DFT results

When a (010)-oriented surface of cadmium germanium nitride (CdGeN₂) (#33) (terminated by N over CdGe) is calculated with r2SCAN meta-GGA, the calculated gap at face is 1.24 eV.
As measured, K2ZnCl4 (Pnma) has a volume of 27.97 Å³/atom (diffraction). We ran r²SCAN+rVV10 on K2ZnCl4 (Pna21) and found that its volume is 27.4 Å³/atom.